Q: What does DFT (r2SCAN) give for Y2CdTe (yttrium cadmium telluride) in Cmcm, #63?
A: The atomic volume is 28.3 Å³ per atom.

Q: What does DFT (PBEsol) give for Cd2P3SbSi2 in C2, #5?
A: The atomic volume is 22.8 Å³ per atom.

Q: What does DFT (PBEsol) give for KAcSn2Se4 (potassium actinium tin selenide) in I4/mmm, #139?
A: The atomic volume is 29.2 Å³ per atom.

Task: estimate the HSE06+D3 result for PtSe2 (platinum selenide) in R-3m, #166.
Answer: atomic volume 23.5 Å³ per atom
Experiment gives PtSe2 (P-3m1) a volume of 20.18 Å³/atom (diffraction).